Simulation summary

When HgBiN (#12) is calculated with r2SCAN+rVV10, the N 2p electron count per atom (filled states) is 3.1 and the barycentre of the filled part of the N 2p band referenced to the Fermi energy is -8.18 eV.

We ran r2SCAN meta-GGA on ZrSiSe (#129) and found that its ⟨V_Bader⟩(Zr) is 13.6 Å3, its ⟨V_Bader⟩(Si) is 18.0 Å3 and its ⟨V_Bader⟩(Se) is 25.1 Å3.

When C3H6N8O3 (#14) is calculated with HSE06 hybrid DFT, the theoretical direct band gap is 3.73 eV and the theoretical energy gap including spin-orbit interaction is 3.73 eV.

We ran r2SCAN with HSE06 band edges on a S-for-N substitution (S_N) in gamma-TaON (4i site, fractional coordinates 0.05, 0, 0.86, growth regime where this defect forms most readily) (remark: further charges may be stable) and found that its formation energy at the VBM for charge state 0 is 2.63 eV.

We ran r2SCAN+rVV10 on rutile-structured SnO2 (101) with a Sn (100) overlayer (remark: this method failed a lab check: a work of adhesion's change between two substrates) and found that its interfacial work of separation is 1.28 J m-2, its Wad (capped at 2γ_metal) is 1.19 J m-2 and its Young–Dupré contact angle is 0 degrees.

When MgMnO3 (R-3) (at 600 K) is calculated with r2SCAN+U, the lattice thermal conductivity (kL) is 9.9 W/(m·K), the isotopically pure lattice thermal conductivity is 10 W/(m·K), the κL at 100 nm grain size is 7.1 W/(m·K), the lattice thermal diffusivity is 2.5 mm²/s, the ρc_v is 3.89 MJ/(m³ K) and the anharmonic phonon line width in % of frequency (heat-capacity-weighted average) is 1.8.

We ran r2SCAN+rVV10 on non-crystalline C6N5Si89 (mass density 2.272 g cm⁻³) (remark: a learned potential made the glass) and found that its minimum thermal conductivity at room temperature (Cahill-Pohl model) is 1.1 W/(m·K), its Cahill-Pohl minimum thermal conductivity at high temperature is 1.3 W/(m·K), its longitudinal wave velocity is 7.71 km s⁻¹ and its transverse sound velocity is 4.64 km s⁻¹.

We ran TPSS on ZrY2As3 (#139) (remark: doubtful: it includes the strain energy of another functional's geometry) and found that its enthalpy of formation is -1.5 eV/atom.

We ran PBEsol+DMFT on Al3Ni2Co3Ti2 (#99) and found that its highest long-lived on-site d-electron moment in the paramagnetic (PM) phase is 0.549 μB, its max. d-shell μ_inst is 1.616 μB and its quasiparticle mass renormalization is 1.543.

We ran r2SCAN with HSE06 band edges on the F self-interstitial (F_i) in TiLiF5 (#15) and found that its E_ZPL (electron capture, initial charge 0) is 4.34 eV.

We ran r2SCAN+rVV10 on Rb3ZnCl6 (Cmc21) and found that its theoretical E_gap is 0.0 eV.

We ran r2SCAN+rVV10 on Tl2CsSeF (#11) and found that its NN Tl–F separation is 2.34 Å, its NN Cs–F separation is 2.82 Å and its NN Tl–Se separation is 3.03 Å.

When WMgO4 (#141) is calculated with r2SCAN meta-GGA, the theoretical direct band gap is 4.96 eV and the theoretical energy gap including spin-orbit interaction is 4.95 eV. In experiments on WMgO4 (P2/c), the optical gap is 4.17 eV (at an unstated temperature, by ultraviolet–visible spectroscopy, on a sample made by solid-state reaction). In experiments on WMgO4 (wolframite, P2/c), the band gap is 4.06 eV (direct, optical absorption).

When Mg2K6O5 (#12) is calculated with r2SCAN meta-GGA, the me* (DOS) is 0.45 m_e, the effective density of states in the conduction band at room temperature is 7.6e+18 cm⁻³, the spacing of the two lowest CBs is 2.10 eV, the effective mass of holes is 17 m_e, the density of states effective mass of holes is 15 m_e and the hole effective density of states (Nv) at room temperature is 1.5e+21 cm⁻³.

When the (0001) surface of BaCaZn2Ge2 (P-3m1) (ending in half a plane of Ba over Ge) is calculated with r2SCAN meta-GGA, the change in distance of the outermost Ba atoms from the slab midplane on relaxation is -0.36 Å.

When CuTaSi2 (#129) is calculated with r2SCAN meta-GGA, the D(EF) is 0.16 per eV per atom.

When LaRhGa2 (Cmcm) is calculated with r2SCAN meta-GGA, the D(EF) is 0.51 per eV per atom.

We ran r2SCAN with HSE06 band edges on interstitial O in LaB3O6 (C2/c) (in the growth that favours it most) (remark: further charges may be stable) and found that its defect formation energy at mid-gap is -0.46 eV.

We ran r2SCAN meta-GGA on YGa2 (Imma) and found that its Y 4d electron count per atom (filled states) is 2.1, its barycentre of the filled part of the Y 4d band referenced to the Fermi energy is -2.11 eV, its Ga 4s electron count per atom (filled states) is 1.0, its barycentre of the filled part of the Ga 4s band referenced to the Fermi energy is -6.79 eV, its Ga 4p electron count per atom (filled states) is 2.2 and its barycentre of the filled part of the Ga 4p band referenced to the Fermi energy is -3.08 eV.

When RhMn3Li2O8 (#12) is calculated with r2SCAN+U, the effective mass of electrons at an angle of 3° to the normal of the (100) plane is 0.77 m_e, the effective electron mass in the b direction is 0.98 m_e and the me* at 3° from c is 1.0 m_e.

When a H interstitial (H_i) in ZnMgSe2 (#160) (optimal growth conditions for forming the defect) is calculated with r2SCAN+rVV10 with HSE06 band edges, the formation energy at the VBM for charge state +1 is 0.40 eV and the formation energy at the VBM for charge state -1 is 3.72 eV.

We ran r2SCAN+rVV10 on Th2Rb2S5 (#64) (calculated at 300 K) and found that its third- to second-order force ratio F3/F2 in percent at classical thermal displacements is 17, its 100 × τ_4ph⁻¹/τ_total⁻¹ for heat-carrying modes is 5 and its coherences' conductivity κC as a percentage of total lattice thermal conductivity is 10.

When Ta3TiVN5 (P3m1) is calculated with PBEsol+DMFT, the theoretical E_gap is 0.0 eV.

We ran r2SCAN meta-GGA on Al4CuRh3 (#123) and found that its lowest zone-centre optic mode frequency (negative when imaginary) is 95.85 cm⁻¹.

We ran r2SCAN meta-GGA on InSiO3 (P-31m) and found that its elastic tensor component C11 is 294 GPa, its elastic tensor component C12 is 97.6 GPa, its elastic tensor component C13 is 62.9 GPa, its elastic tensor component C33 is 197 GPa, its elastic tensor component C44 is 26.6 GPa and its elastic tensor component C15 is -12.5 GPa.

We ran r2SCAN meta-GGA on Al3O7P (#160) (calculated at 600 K) and found that its lattice thermal conductivity (kL) is 6.4 W/(m·K), its isotopically pure lattice thermal conductivity is 6.4 W/(m·K), its κL at 100 nm grain size is 5.0 W/(m·K), its lattice thermal diffusivity is 1.8 mm²/s, its ρc_v is 3.50 MJ/(m³ K) and its anharmonic phonon line width in % of frequency (heat-capacity-weighted average) is 2.9.

We ran r2SCAN+U on V2S3O12 (#15) (calculated at 300 K) and found that its ρc_v is 2.23 MJ/(m³ K).

When K3SmGa3B12S12I (P6322) is calculated with r2SCAN0 (remark: 4f levels left out), the theoretical E_gap is 4.3 eV. When K3SmGa3B12S12I (P6322) is measured, the optical gap is 2.35 eV (diffuse reflectance).

When Nb2Ta2AsN3 (#25) ((001) in-plane biaxial strain of -1.6%) is calculated with r2SCAN meta-GGA, the lowest zone-centre optic mode frequency (negative when imaginary) is 80.57 cm⁻¹.

We ran r2SCAN meta-GGA on Zr2MgS4 (#10) and found that its interband imaginary permittivity ε″ at 3 eV is 4.3 and its interband imaginary permittivity ε″ at 5 eV is 5.9.

We ran PET-OMat-S (machine-learned potential) on Ga3Ge (#225) and found that its lowest zone-centre optic mode frequency (negative when imaginary) is 67.79 cm⁻¹.

We ran r2SCAN+SOC on electrons in ZnP2 (Pna21) and found that its Seebeck coefficient α for a doping density of 1e+18/cm³ at room temperature is -524 μV K⁻¹, its Seebeck coefficient α for a doping density of 1e+19/cm³ at room temperature is -328 μV K⁻¹, its Seebeck coefficient α for a doping density of 1e+20/cm³ at room temperature is -148 μV K⁻¹ and its Seebeck coefficient α for a doping density of 1e+21/cm³ at room temperature is -45 μV K⁻¹.